Calculations on intermetallic NbMo (space group Fd-3m) (on the lattice of VMo) with PBEsol+SOC yield a DOS within ~0.2 eV of EF of 0.560 states/eV per atom and an avg. Fermi velocity vF of 8.943 10⁵ m/s.
Calculations on BaScOsO6 (barium scandium osmium oxide) (space group P312) with r2SCAN meta-GGA yield a plasma energy ħω_p of 0.57 eV, a root mean square (RMS) electron velocity on the Fermi surface of 0.79 ×10⁵ m/s, a ρ0λ product of 126 ×10⁻¹⁶ Ω m², a smallest intraband plasma frequency of 0.51 eV, an ωp,max of 0.68 eV and a ρ0λ along the best axis of 90.0 ×10⁻¹⁶ Ω m².
Calculations on intermetallic Ir3Zn5 (space group I4/mmm) with r2SCAN meta-GGA yield a rigidity modulus of 67.1 GPa, an elastic modulus of 181 GPa, a Poisson's ratio (μ) of 0.35, a density ρ of 13.8 g/cm^3, a bulk modulus (K) of 195 GPa and a universal anisotropy index A^U of 2.6.
With r2SCAN+rVV10 with HSE06 band edges, we obtain for As_Sb in Ba2Li2SbAs (space group P-6m2) (in the growth that favours it most) (remark: Its formation energy is below zero at every Fermi level, so either the crystal takes up this defect in bulk, or a competing phase that would limit it isn't listed) a formation energy for EF in the middle of the band gap of -0.24 eV.
Calculations on CrB-type tungsten monoboride (-0.5% uniaxial strain along [001]) with HSE06 hybrid DFT yield a lowest optical phonon frequency at Γ (imaginary shown as negative) of 156.2 1/cm.
With r2SCAN-L, we obtain for Rh3Hg2Sb (rhodium mercury antimonide) (space group P-3m1) a DOS within ~0.2 eV of EF of 0.716 states/eV per atom.
With r2SCAN meta-GGA, we obtain for Fe3Co4Ge2 (iron cobalt germanide) (space group P-3m1) a C11 of 335 GPa, a C12 of 120 GPa, a C13 of 87.1 GPa, a C33 of 349 GPa, a C44 of 78.4 GPa and a C14 of -34.3 GPa.
Calculations on Magnéli phase tetravanadium heptoxide(011) with r2SCAN meta-GGA yield a surface energy of 1.06 J/m2.
Calculations on intermetallic ZrW4Mo5 (space group P4/mmm) with r2SCAN meta-GGA yield a ρλ along the worst axis of 17.6 ×10⁻¹⁶ Ω m².
With HSE06 hybrid DFT, we obtain for CaTi2SnO6 (calcium titanium tin oxide) (space group Amm2) a lattice thermal conductivity along the a axis at 300 K from the Boltzmann transport equation with HSE06 of 6.35 W m⁻¹ K⁻¹, a HSE06 phonon thermal conductivity in the b direction at 300 K from Boltzmann transport theory of 5.22 W m⁻¹ K⁻¹, a component of the lattice thermal conductivity tensor along c at 300 K (DFT-HSE06, BTE) of 2.97 W m⁻¹ K⁻¹, a HSE06 BTE mean free path Λ50 at 50% thermal conductivity accumulation at 300 K of 18.3 nm, a mean phonon thermal conductivity κph at 300 K for isotopically pure material (Boltzmann transport, HSE06) of 4.89 W m⁻¹ K⁻¹ and a proportion of heat-carrying phonon scattering due to 4-phonon interactions at 300 K (Peierls-Boltzmann equation, HSE06 hybrid functional) of 6.3 %.
Calculations on intermetallic TaNb12Pt3 (space group Pmmm) with r2SCAN meta-GGA yield a ΔHf of -0.36 eV/atom.
In the lab, CrBr3 (rhombohedral layered, ambient-pressure phase, R-3) shows a bulk modulus of 23 GPa (300 K, high-pressure X-ray powder diffraction). With r2SCAN+rVV10, we obtain for CrBr3 (space group C2/m) a B0 of 22 GPa.